{"compound": "tetragonal MnPt3Zn4", "space_group": "I4/mmm", "method": "r2SCAN", "volume [Å³/atom]": 14.2}
{"compound": "orthorhombic Ba2LaAcO4I2", "space_group": "Amm2", "method": "HSE06", "volume [Å³/atom]": 26.9}
{"compound": "C6H18BGaO", "space_group": "P21/c", "system": "at 2 GPa", "method": "r²SCAN+D3(BJ)", "volume [Å³/atom]": 7.4, "observed": "C6H18BGaO (P21/c) at ambient pressure: volume = 9.26 Å³/atom (190 K, diffraction)"}
{"compound": "tetragonal RbKMgGeO4", "space_group": "I-4", "method": "r²SCAN+D3(BJ)-ATM", "volume [Å³/atom]": 16.0}
{"compound": "orthorhombic K2VCl3F", "space_group": "Immm", "system": "FM", "method": "r2SCAN", "volume [Å³/atom]": 23.4}
{"compound": "tetragonal CsRb2ReO4", "space_group": "I-42m", "method": "SevenNet-0 (machine-learned potential)", "volume [Å³/atom]": 22.7}
{"compound": "tetragonal Zr2FePdCu2In2", "space_group": "P-4m2", "method": "r2SCAN", "volume [Å³/atom]": 16.7}
{"compound": "tetragonal Ti2NiIn", "space_group": "P4/mmm", "method": "r2SCAN", "volume [Å³/atom]": 16.2}